{"compound": "K2ThSeS2", "space_group": "C2/m", "system": "Th vacancy", "method": "r²SCAN+rVV10 with HSE06 band edges", "remark": "further charges may be stable", "0–0 transition energy for electron capture starting from charge state -3 [eV]": 1.38, "Franck–Condon shift for electron capture at charge -3 [eV]": 0.71, "average phonon energy ⟨ħω⟩ for electron trapping at a defect of charge -3 [meV]": 18, "lower bound on the electron–phonon coupling strength (Huang–Rhys S) for electron capture at defect charge -3": 40.6, "classical CC-diagram barrier to nonradiative electron trapping by a defect of charge -3 [eV]": 0.16, "luminescence band maximum for radiative capture of an electron by the defect with charge -3 [eV]": 0.67}
{"compound": "Pt₄Ir", "space_group": "I4/m", "method": "DFT-LDA", "formation energy from the elements [eV/atom]": 0.05}
{"compound": "Al₂ScGe₂", "space_group": "P3̄m1", "method": "DFT (r2SCAN)", "worst-axis resistivity scaling figure of merit ρ_0 × λ [×10⁻¹⁶ Ω m²]": 111}
{"compound": "MoV₄S₈", "space_group": "P6₃/mmc", "method": "DFT (r2SCAN)", "worst-axis resistivity scaling figure of merit ρ_0 × λ [×10⁻¹⁶ Ω m²]": 306, "current spin polarization [%]": 25}
{"compound": "PtY₆S₅", "space_group": "C2/m", "method": "DFT (r2SCAN)", "unscreened free-carrier plasma energy ħω_p [eV]": 1.97, "smallest eigenvalue of the unscreened plasma frequency tensor [eV]": 1.81, "quasi-static Q_LSPR (−ε_1/ε_2) at 633 nm": 0.53, "solar absorptivity of the opaque material [%]": 48, "light transmittance τ_v of a 10 nm layer [%]": 51, "⟨ε_2^inter⟩ (800–2500 nm)": 31}
{"compound": "SrBiO₃ (101̄) [P2₁/c] with a BN (110) [F4̄3m] overlayer", "method": "r²SCAN+rVV10", "ideal work of separation (W_sep) [J/m²]": 1.82, "minimum distance across the interface d_min [Å]": 1.50, "dipole potential step across the interface [eV]": 2.49}
{"compound": "glassy aluminum hafnium lanthanum oxide (Al₀.₆₇Hf₀.₁₇La₀.₁₆O₁.₅₈₅)", "method": "r²SCAN+rVV10", "remark": "a learned potential made the glass", "c_v (harmonic, 500 K) [kJ/(kg K)]": 0.577, "c_v (harmonic, 600 K) [kJ/(kg K)]": 0.603}
{"compound": "Sn₂Al₄La₃", "space_group": "C2/m", "method": "DFT (r2SCAN)", "atomic volume [Å3/atom]": 26.5}
{"compound": "LaIn2Al", "space_group": "P4/mmm", "method": "DFT (r2SCAN)", "reflectance (λ = 450 nm) [%]": 72, "reflectance (λ = 550 nm) [%]": 74, "reflectance (λ = 633 nm) [%]": 74, "reflectance (λ = 650 nm) [%]": 73}
{"compound": "stannite Cu2HgSiTe4", "space_group": "I-42m", "method": "DFT (r2SCAN)", "cell parameter a [Å]": 6.152, "lattice parameter c [Å]": 11.84, "theoretical density [g/cm^3]": 6.419, "mean nearest-neighbour distance [Å]": 2.596, "experiment": "a = 6.092, c = 11.831 Å (tetragonal), density = 6.5416 g/cm³ (tetragonal, calculated from X-ray cell)"}
{"compound": "BeTe", "space_group": "F-43m", "system": "+2.25% shear strain between [110] and [001]", "method": "DD-RSH-CAM", "calculated E_g [eV]": 2.84, "experiment": "unstrained BeTe (zincblende, F-43m): band gap = 2.7 eV"}
{"compound": "Hf₃GeO₈", "space_group": "I4̄2m", "system": "holes", "method": "HSE06 with spin–orbit coupling", "Seebeck coefficient at 900 K and a carrier concentration of 1e+18 cm⁻³ [μV K⁻¹]": 850, "Seebeck coefficient at 900 K and a carrier concentration of 1e+19 cm⁻³ [μV K⁻¹]": 652, "Seebeck coefficient at 900 K and a carrier concentration of 1e+20 cm⁻³ [μV K⁻¹]": 454, "Seebeck coefficient at 900 K and a carrier concentration of 1e+21 cm⁻³ [μV K⁻¹]": 259}
{"compound": "Ba₂As₂TeO₉", "space_group": "P1̄", "method": "DFT (r2SCAN)", "stiffness coefficient c24 [GPa]": 6.3, "stiffness coefficient c25 [GPa]": 0.4, "stiffness coefficient c26 [GPa]": 2.6, "stiffness coefficient c34 [GPa]": -13.9, "stiffness coefficient c35 [GPa]": 5.2, "stiffness coefficient c36 [GPa]": -3.9}
{"compound": "YAlO3", "space_group": "P21/m", "method": "hybrid DFT (HSE06)", "average Y-site bond length (6 nearest neighbors) [Å]": 2.268}
{"compound": "Pt₃Sr₇", "space_group": "Pnma", "method": "DFT (r2SCAN)", "stiffness coefficient c44 [GPa]": 6.0, "stiffness coefficient c55 [GPa]": 20.9, "stiffness coefficient c66 [GPa]": 17.8}
{"compound": "(O2)AuF6", "space_group": "P-1", "method": "r²SCAN+rVV10", "avg. Bader charge (Au) [e]": 2.23, "avg. Bader charge (O) [e]": 0.32, "avg. Bader charge (F) [e]": -0.48}